Formula; Space group; Theory; Result; lab value
NaCl-type lithium iodide; -; PBE0; "shear modulus (isotropic average) 13.1 GPa; orientation-averaged Young's modulus 32.4 GPa; aggregate Poisson's ratio 0.234; elastic stiffness coefficient c11 34.4 GPa; elastic stiffness coefficient c12 13.3 GPa; elastic stiffness coefficient c13 13.3 GPa"; shear modulus 10.89 GPa (NaCl structure, polycrystal, 298 K, Voigt-Reuss-Hill average of single-crystal constants, from single-crystal elastic constants), Young's modulus 27.45 GPa (NaCl structure, polycrystal, 298 K, Voigt-Reuss-Hill average of single-crystal constants, from single-crystal elastic constants), Poisson's ratio 0.261 (rock salt, single crystal, 295 K, Hill average of single-crystal constants, ultrasonic pulse), C11 28.5 GPa (NaCl type, 298 K, adiabatic), C12 14.28 GPa (295 K, adiabatic constant)
anti-NiAs-type chromium(I) hydride; -; LAK; "shear modulus (isotropic average) 84.1 GPa; orientation-averaged Young's modulus 177 GPa; aggregate Poisson's ratio 0.0525; elastic stiffness coefficient c11 173 GPa; elastic stiffness coefficient c12 -2.7 GPa; elastic stiffness coefficient c13 23.5 GPa"; -
hcp zinc metal; #194; rev-vdW-DF2; "shear modulus (isotropic average) 37.6 GPa; orientation-averaged Young's modulus 94.3 GPa; aggregate Poisson's ratio 0.255; elastic stiffness coefficient c11 190 GPa; elastic stiffness coefficient c12 53.2 GPa"; shear modulus 36 GPa (hcp, commercial purity), Young's modulus 100 GPa (hexagonal, 293 K), Poisson's ratio 0.25 (hcp), C11 161 GPa (hcp), C12 36.4 GPa (single crystal, 300 K)
α-quartz-type gallium(III) arsenate; #152; revPBE+D3; "shear modulus (isotropic average) 22.3 GPa; orientation-averaged Young's modulus 56.0 GPa; aggregate Poisson's ratio 0.255; elastic stiffness coefficient c11 55.2 GPa; elastic stiffness coefficient c12 22.3 GPa; elastic stiffness coefficient c13 25.0 GPa"; C11 59.32 GPa (single crystal, Brillouin spectroscopy), C12 21.1 GPa (single crystal, Brillouin spectroscopy)
L12 Zr3Al; -; B3LYP; "shear modulus (isotropic average) 56.1 GPa; orientation-averaged Young's modulus 141 GPa; aggregate Poisson's ratio 0.260; elastic stiffness coefficient c11 156 GPa; elastic stiffness coefficient c12 69.2 GPa; elastic stiffness coefficient c13 69.2 GPa"; Young's modulus 135 GPa (L1_2)
SmAlO3; Pnma; r2SCAN0; "shear modulus (isotropic average) 133 GPa; orientation-averaged Young's modulus 329 GPa; aggregate Poisson's ratio 0.239; elastic stiffness coefficient c11 333 GPa; elastic stiffness coefficient c12 112 GPa; elastic stiffness coefficient c13 119 GPa"; shear modulus 123 GPa (perovskite, isotropic aggregate value)
Mn3Al2Si3O12 garnet; -; RPBE; "shear modulus (isotropic average) 75.7 GPa; orientation-averaged Young's modulus 194 GPa; aggregate Poisson's ratio 0.279; elastic stiffness coefficient c11 250 GPa; elastic stiffness coefficient c12 94.5 GPa; elastic stiffness coefficient c13 94.5 GPa"; shear modulus 96.3 GPa (Brillouin scattering), Poisson's ratio 0.274 (garnet, 298 K, Hill average from single-crystal constants, resonance), C11 309.5 GPa (spessartite, garnet, single crystal, 298 K, 95 mol% spessartite), C12 113.5 GPa (spessartite, garnet, single crystal, 298 K, 95 mol% spessartite)
inverse spinel ferrous orthotitanate; #74; DFT-LDA; "shear modulus (isotropic average) 43.5 GPa; orientation-averaged Young's modulus 121 GPa; aggregate Poisson's ratio 0.384"; -
rock-salt RbI; Fm-3m; PBE0; "shear modulus (isotropic average) 5.09 GPa; orientation-averaged Young's modulus 13.0 GPa; aggregate Poisson's ratio 0.279; elastic stiffness coefficient c11 23.2 GPa; elastic stiffness coefficient c12 3.1 GPa; elastic stiffness coefficient c13 3.1 GPa"; shear modulus 5 GPa, Young's modulus 13 GPa (polycrystal, 298 K), Poisson's ratio 0.303 (rock salt, 298 K, Hill average of measured single-crystal constants, ultrasonic pulse), C11 25.6 GPa (rock-salt, single crystal, 300 K), C12 3.75 GPa (rock salt, single crystal)
grossular (Ca3Al2Si3O12); -; vdW-DF-cx; "shear modulus (isotropic average) 102 GPa; orientation-averaged Young's modulus 254 GPa; aggregate Poisson's ratio 0.240; elastic stiffness coefficient c11 309 GPa; elastic stiffness coefficient c12 89.1 GPa; elastic stiffness coefficient c13 89.1 GPa"; shear modulus 108.9 GPa (cubic garnet, single crystal, Brillouin spectroscopy), Poisson's ratio 0.234 (295 K, Voigt-Reuss-Hill average of measured elastic constants), C11 321.7 GPa (grossular, garnet, single crystal, 298 K, 99 mol% grossular), C12 91 GPa (295 K, Brillouin scattering)